{"formula": "intermetallic Ta₂WRu", "sg": "Fm-3m, #225", "xc": "PBEsol", "phonon contribution to the resistivity at T = 300 K along the best-conducting axis [micro-ohm cm]": 8.68, "maximum-to-minimum directional resistivity ratio": 1.00, "Ziman resistivity ρe-ph at T = 77 K [micro-ohm cm]": 1.20, "temperature coefficient of resistivity (TCR) due to electron-phonon scattering at 300 K [% per K]": 0.37, "electron mean free time in the Drude model at 300 K [fs]": 35.5, "unscreened plasma energy ħω_p calculated with the PBEsol functional [eV]": 3.98}
{"formula": "intermetallic Sc₄RuCu", "sg": "I422, #97", "xc": "PBE", "magnetic moment per atom [Bohr magnetons per atom]": 0.0}
{"formula": "indium oxychloride (InOCl)", "sg": "Pmmn, #59", "xc": "r2SCAN", "ε∞ (r2SCAN)": 3.45}
{"formula": "La2Pt2InSnGe2", "sg": "Amm2", "xc": "r2SCAN", "crystal density [g/cm3]": 9.46, "energy above the convex hull of competing phases [meV per atom]": -10, "atomization energy per atom [eV per atom]": 5.06, "electronic DOS g(EF) [per eV per atom]": 0.41}
{"formula": "cesium iron oxide Cs₂Fe₅O₉", "sg": "P-3m1, #164", "xc": "r²SCAN+rVV10", "formation energy [eV per atom]": -1.7}
{"formula": "GaS", "sg": "R-3m", "case": "sheet, 2 layers", "xc": "PBE+D3(BJ)", "energy of cleavage [J/m2]": 0.3}
{"formula": "tetragonal lead titanate", "sg": "P4mm, #99", "case": "-2% equibiaxial strain in (001)", "xc": "PBEsol", "remark": "doubtful", "calculated smallest direct gap [eV]": 2.794}
{"formula": "Ta₂BS₂", "sg": "R-3m, #166", "xc": "r²SCAN+rVV10", "atomic volume [Å3/atom]": 16}
{"formula": "B2 CuPd", "sg": "Pm-3m", "xc": "PBEsol", "atomic volume [Å3/atom]": 13, "experiment": "volume = 13.34 Å³/atom (diffraction)"}
{"formula": "silver niobium selenide AgNb₂Se₄", "sg": "P3m1, #156", "xc": "r²SCAN+D4", "crystal density [g/cm3]": 6.74, "energy above the convex hull of competing phases [meV per atom]": 37, "electronic DOS g(EF) [per eV per atom]": 0.50}
{"formula": "GaAlP2", "sg": "R3m", "xc": "PBEsol", "εs": 12}
{"formula": "CaZn2Sb2", "sg": "P-3m1", "case": "+2% biaxial strain in the (0001) plane", "xc": "AM05", "remark": "doubtful", "D(E) averaged from about 0.2 eV below to about 0.2 eV above EF [states/eV per atom]": 0.059}
{"formula": "gallium aluminum telluride GaAlTe₂", "sg": "P3m1, #156", "case": "2D sheet, 3-layer stack", "xc": "PET-MAD-S 1.6+D3(BJ) (machine-learned potential)", "energy of cleavage [J/m2]": 0.3}
{"formula": "manganese(III) chloride (MnCl₃)", "sg": "Cc, #9", "xc": "r²SCAN+U", "atomic volume [Å3/atom]": 24}
{"formula": "intermetallic Sc₆IrAlSn", "sg": "P-6, #174", "xc": "r2SCAN", "crystal density [g/cm3]": 5.09, "atomization energy per atom [eV per atom]": 4.85, "electronic DOS g(EF) [per eV per atom]": 0.671}
{"formula": "GaAs with 10^18.95 beryllium dopant atoms per cubic centimetre, synthesized at 875 °C with the anion share set to 0.5", "xc": "HSE (33% exact exchange) defect energies in mass action", "decimal logarithm of the hole number density per cubic centimetre": 18.95, "log₁₀ of the concentration of compensating charges in cm⁻³": 13.85, "supersaturation expressed as a chemical potential difference [eV]": -0.541}
{"formula": "CuGaGe₂P₄", "sg": "I-4, #82", "xc": "r²SCAN+rVV10", "εs": 14}
{"formula": "indium oxide (In₂O₃)", "sg": "Pnma, #62", "xc": "HSE06", "calculated min. direct gap [eV]": 1.75, "experiment": "In2O3 (bixbyite, Ia-3): band gap = 2.93 eV"}
{"formula": "chromium manganese antimonide Cr₂MnSb₃", "sg": "P6₃/mcm, #193", "xc": "r2SCAN", "crystal density [g/cm3]": 6.77, "energy above the convex hull of competing phases [meV per atom]": 19, "atomization energy per atom [eV per atom]": 3.13, "electronic DOS g(EF) [per eV per atom]": 0.35}
{"formula": "Al-doped 4H-SiC (N_Al = 10^18.34 cm⁻³, T_growth = 2100 °C, anion share = 1)", "xc": "VASP (PBEsol with hybrid band edges)", "decimal logarithm of the hole number density per cubic centimetre": 16.11, "thermal ionisation energy of the acceptor [eV]": 0.354, "log10 of the solid solubility limit in atoms/cm³": 20.24, "supersaturation expressed as a chemical potential difference [eV]": -1.45}
{"formula": "copper(I) bromide (CuBr)", "sg": "P6₃/mmc, #194", "xc": "r²SCAN+D4", "crystal density [g/cm3]": 5.52, "energy above the convex hull of competing phases [meV per atom]": 92, "experiment": "CuBr (zincblende, F-43m): density = 5.169 g/cm³ (single crystal, 300 K, X-ray density)"}
{"formula": "sodium silver sulfide Na₃AgS₂", "sg": "Ibam, #72", "xc": "HSE06", "calculated min. direct gap [eV]": 3.58}
{"formula": "SrIr2", "sg": "Fd-3m", "case": "-1.5% biaxial strain in the (001) plane", "xc": "PBEsol", "calculated E_gap [eV]": 0.0, "experiment": "unstrained SrIr2 (Fd-3m): band gap = 0 eV (a metal, no gap)"}
{"formula": "fluorite-type PtAl2", "sg": "Fm-3m", "case": "+3% biaxial strain in the (110) plane", "xc": "PBE+rVV10L", "lowest Γ-point phonon frequency excluding acoustic modes (imaginary reported as negative) [cm-1]": 213.8}
{"formula": "bismuth indium sulfide BiInS₃", "sg": "R3m, #160", "xc": "r²SCAN, averaged at 300 K", "avg. mh* [m0]": 1.14}
{"formula": "CuSi3P2", "sg": "I-4m2", "xc": "a learned potential, which relaxed it where DFT didn't", "volume V from ML-potential-only geometry optimization [Å3/atom]": 18.38, "MLFF formation energy at the MLFF-optimized geometry [eV per atom]": -0.060, "energy above the convex hull after relaxation with a machine-learned potential alone [meV per atom]": 109}
{"formula": "barium palladium hydride BaPdH", "sg": "Cmcm, #63", "case": "(111)-oriented surface", "xc": "r2SCAN", "surface energy γ [J/m2]": 0.3}
{"formula": "lanthanum copper oxysulfide (LaCuOS)", "sg": "P4/nmm, #129", "xc": "r²SCAN, of the electrons alone", "optical anisotropy Δn": 0.200, "refractive index n": 2.589}
{"formula": "VSn2S6", "sg": "P-3m1", "case": "-2% uniaxial strain along [11-20]", "xc": "PBE+D3(BJ)", "mean ε_trans [%]": 0.589}
{"formula": "rubidium lutetium sulfide RbLuS₂", "sg": "R-3m, #166", "xc": "r²SCAN+rVV10", "crystal density [g/cm3]": 5.25, "energy above the convex hull of competing phases [meV per atom]": -209, "atomization energy per atom [eV per atom]": 5.02}
{"formula": "intermetallic MoRu₂Al", "sg": "P4/mmm, #123", "case": "lattice parameters set to TiRu₂Al values", "xc": "PBEsol", "basal-plane resistivity scaling figure of merit (ρ0λ) [10⁻¹⁶ Ω m²]": 11.23, "bulk resistivity × MFP, c direction [10⁻¹⁶ Ω m²]": 8.571}
{"formula": "potassium titanium fluoride KTi₂F₇", "sg": "Amm2, #38", "xc": "r²SCAN+U", "atomic volume [Å3/atom]": 12}